Q: What does AM05 give for MgAgAs-type LuNiSb?
A: The volume is 20 Å³/atom.
When it is measured, the volume is 20.04 Å³/atom (diffraction).

Task: estimate the LAK result for a neutral vacancy on the sodium sublattice (V_Na) (6-fold site) in Na₃AlP₂ [#15] (periodic cell with 24 atoms).
Answer: computed widest gap near the Fermi level 2.360 eV and computed gap between filled and empty levels 0.000 eV

Task: estimate the PBE result for Co₃Ni [#221].
Answer: density 8.97 g/cm³, cohesive energy 4.95 eV/atom and states at Fermi level 1.19 per eV per atom

Q: What does r²SCAN+D4 give for H₄POCl [#8]?
A: The formation energy is -0.6 eV/atom.